Calculated properties

| crystal | space group | system | method | remark | result | experiment |
|---|---|---|---|---|---|---|
| Ca2Co3O8 | P-1 | - | r2SCAN+U | - | energy above hull (E_hull) 40 meV/atom; calculated density 4.43 g cm⁻³ | - |
| BaCa2Br6 | P-31m | [0001] axis strained by +2.4%, remaining dimensions unchanged | r²SCAN | - | lowest Γ-point phonon frequency excluding acoustic modes (imaginary reported as negative) 29.83 1/cm | - |
| C16H15NO2S | P-1 | - | r2SCAN+rVV10 | - | unsigned quadrupole coupling constant (QCC) of S 34.8 MHz; position of the highest-frequency peak in the sulfur NQR spectrum 17.9 MHz | - |
| K6(SeO5)(SeO4) | P41212 | - | r2SCAN shifted to the HSE06 gap | - | E_onset (direct absorption, α = 1/μm) 4.60 eV; computed offset of the absorption onset above the band gap 0.85 eV; E_onset (direct absorption, α = 10/μm) 6.12 eV; α at 589 nm (direct transitions only) 0.00 per μm; limiting efficiency of a 0.5-micrometre-thick solar cell based on the direct absorption spectrum 0.0 % | - |
| Li2CrP2O7 | P21 | - | r2SCAN+U | - | average volume of lithium atoms by Bader partitioning 3.3 Å³; average volume of chromium atoms by Bader partitioning 11.8 Å³; average volume of phosphorus atoms by Bader partitioning 2.8 Å³; average volume of oxygen atoms by Bader partitioning 17.1 Å³ | - |
| lead zirconate (PbZrO3) | Pba2 | hole transport | HSE06 + spin-orbit coupling | - | peak relaxation-time-normalized power factor at 300 K 13 ×10¹⁰ W/(m K² s); peak relaxation-time-normalized power factor at 600 K 31 ×10¹⁰ W/(m K² s); peak relaxation-time-normalized power factor at 900 K 45 ×10¹⁰ W/(m K² s) | - |
| Ba5Mo2O10 | Cc | - | r2SCAN+U and PBEsol+U | signs depend on the cell's orientation | piezoelectric constant d31 1.7 pC/N; piezoelectric constant d32 1.3 pC/N; piezoelectric constant d33 -0.9 pC/N; piezoelectric constant d35 -1.0 pC/N | - |
| Gd2US5(110) surface | Pnma | S-terminated, with 2 S beneath, from the bulk band edges | r²SCAN | - | E_vac − E_CBM 4.50 eV | - |
| indium antimonide-I | - | +3% (111) biaxial strain | r²SCAN | - | volume per atom 36.7 Å3/atom | unstrained InSb (F-43m): volume 33.85 Å³/atom (diffraction) |
| PuO | R-3m | - | HSE06 | - | highest spin moment of any atom 4.410 μB | - |
| Sr3HfV2O9 | C2 | - | r2SCAN+U | - | shear elastic modulus 102 GPa; elastic modulus (E) 254 GPa; Poisson's ratio ν 0.25; calculated density 6.19 g cm⁻³; bulk modulus (K) 167 GPa; universal anisotropy index (5G_V/GR + KV/KR − 6) 0.03 | - |
| MoNiPt2 | Pmmm | - | r²SCAN | - | dip position in the reflection spectrum 700 nm; reflectivity at the bottom of the spectral dip 65 % | - |
| SrMg2Pd | Cmcm | - | r²SCAN | - | shear elastic modulus 17.6 GPa; elastic modulus (E) 45.8 GPa; Poisson's ratio ν 0.30; calculated density 3.97 g cm⁻³; bulk modulus (K) 37.0 GPa; universal anisotropy index (5G_V/GR + KV/KR − 6) 0.46 | - |
| MoPd12Sn3 | P4/mmm | - | r²SCAN | - | K0 176 GPa | - |
| Cr3Fe3GeAs2 | P-62m | - | r²SCAN | - | local magnetic moment on Cr 3.45 μB; local magnetic moment on Fe -2.19 μB; local magnetic moment on As -0.07 μB | - |
| gallium tantalate (GaTaO4) | C2/m | (110) slab, 7.2 Å thick layer | MS-PBEl | doubtful: it includes the strain energy of another functional's geometry | surface formation energy 0.61 J m-2 | - |
| Ca3C3Te | P-6m2 | - | r²SCAN | - | average QTAIM charge of Ca 1.47 e; average QTAIM charge of C -0.99 e; average QTAIM charge of Te -1.43 e | - |
| TiPd3Pt4 | I4/mmm | - | r²SCAN | - | C11 288 GPa; C12 214 GPa; C13 185 GPa; C33 297 GPa; C44 96.6 GPa; C66 121 GPa | - |
| MgZnO2 | Pmc21 | - | r²SCAN | - | spontaneous polarization 80.8 μC cm⁻²; ferroelectric switching barrier (upper bound) 27.6 meV/atom; upper limit on the depth of the polar energy well -4.4 meV/atom; intrinsic coercive field Ec (upper bound) 17.6 MV/cm; E_nonpolar − E_polar 9.2 meV/atom | - |
| AlPoCl | Pnnm | - | r2SCAN+rVV10 | - | computed smallest valence-to-conduction band separation at the same k-point 2.73 eV; bandgap calculated with spin–orbit coupling (SOC) 2.15 eV | - |
| SrGaP | P4/nmm | - | r2SCAN+rVV10 | - | DOS near EF (about ±0.2 eV) 0.173 states/eV per atom | - |
| scandium vanadate (ScVO4) | Cmcm | F incorporated on the O sublattice, site (0, 0.24, 0.04), multiplicity 8, Wyckoff letter f | r2SCAN with HSE06 band edges | further charges may be stable | no-phonon line energy for hole trapping by the defect in charge state 0 3.35 eV; lattice reorganization energy λ (h⁺ capture, initial q = 0) 1.14 eV; average phonon energy for hole capture in charge state 0 84 meV; HR factor S, lower limit (h⁺ capture, charge state 0) 13.6; classical nonradiative hole-trapping barrier (defect charge 0 before capture) 1.06 eV; free-to-bound emission peak (radiative hole capture, initial q = 0) 2.21 eV | - |
| Tb2O(SeO3)2 | P42/ncm | - | r²SCAN | - | number of 5d electrons per terbium atom in filled states 1.2; band center ε_5d − E_VBM of occupied Tb states -3.27 eV; number of 4p electrons per selenium atom in filled states 2.1; band center ε_4p − E_VBM of occupied Se states -5.29 eV; number of 2p electrons per oxygen atom in filled states 4.9; band center ε_2p − E_VBM of occupied O states -2.83 eV | - |
| Sr2RhGe | R3m | - | r2SCAN+rVV10 | - | Sr 4d projected DOS at the Fermi level (states/eV per Sr atom) 0.57; Rh 4d projected DOS at the Fermi level (states/eV per Rh atom) 0.80; Ge 4s projected DOS at the Fermi level (states/eV per Ge atom) 0.044; Ge 4p projected DOS at the Fermi level (states/eV per Ge atom) 0.88 | - |
| La3In4Ga2 | C2/m | - | r²SCAN | metallic, and in good metals electrons carry most of the heat | Pugh's ratio B/G 1.46; longitudinal wave velocity 4.07 km s⁻¹; sound velocity vT (shear mode) 2.43 km s⁻¹; mean sound speed 2.69 km s⁻¹; ΘD 264 K; κph,min 0.54 W/mK | - |
| Ge3Te2Se(0001) surface | P3m1 | - | r²SCAN | may be polar | surface formation energy 0.22 J m-2 | - |
| tetragonal WSi2 | I4/mmm | holes | r2SCAN + spin-orbit coupling | The undoped crystal's own electrons and holes change the coefficient by 10 μV/K or more up to 10²⁰ per cm³ at 300 K, up to 10²¹ at 600 K and up to 10²¹ at 900 K, and the second set's often at heavier doping and lower temperature too. Those values, of which some even have their sign reversed, hang on the overlap, and on giving electrons and holes the same relaxation time. HSE06 gives these bands no gap | peak relaxation-time-normalized power factor at 300 K 0.082 ×10¹⁰ W/(m K² s); peak relaxation-time-normalized power factor at 600 K 0.61 ×10¹⁰ W/(m K² s); peak relaxation-time-normalized power factor at 900 K 1.9 ×10¹⁰ W/(m K² s) | - |
| Cs2PaI2Cl4 | I4/mmm | - | r2SCAN+rVV10 | - | volume magnetization μ0M 0.034 T | - |
| Nb2V4C3P3 | C2/c | - | r²SCAN | - | average QTAIM charge of Nb 1.60 e; average QTAIM charge of V 1.38 e; average QTAIM charge of C -1.77 e; average QTAIM charge of P -1.13 e | - |
| YTaON2 | Pnma | - | r²SCAN | - | electron effective mass 0.39 m₀ | - |
| RbNiUSe3 | Cmcm | - | r2SCAN+rVV10 | - | volume per atom 26.6 Å3/atom | - |
| Ba4Pt3Au | Pmm2 | - | r²SCAN | - | C44 18.4 GPa; C55 15.3 GPa; C66 23.8 GPa | - |